DFT results

HSE06 hybrid DFT run on Rb2TlFeO4 in I-4, #82 finished: calculated direct band gap = 2.70 eV, calculated band gap including spin-orbit coupling = 2.64 eV
HSE06 hybrid DFT run on ZnIr2S4 in Fd-3m, #227 finished: calculated direct band gap = 2.13 eV, calculated band gap including spin-orbit coupling = 2.13 eV, calculated minimum vertical band gap in the presence of SOC = 2.13 eV
HSE06 hybrid DFT run on Th2H2TeS2 in R-3m, #166 finished: calculated direct band gap = 3.47 eV, calculated band gap including spin-orbit coupling = 3.15 eV, calculated minimum vertical band gap in the presence of SOC = 3.15 eV
HSE06+D3 run on B1 strontium sulphide finished: calculated direct band gap = 3.88 eV, calculated band gap including spin-orbit coupling = 3.31 eV, density = 3.80 g cm⁻³, energy above the convex hull of competing phases = -386 meV atom⁻¹; vs lab value: smallest direct gap 4.83 eV (NaCl structure, 2 K, at X), band gap 4.1 eV, density 3.7 g/cm³ (cubic, 288 K)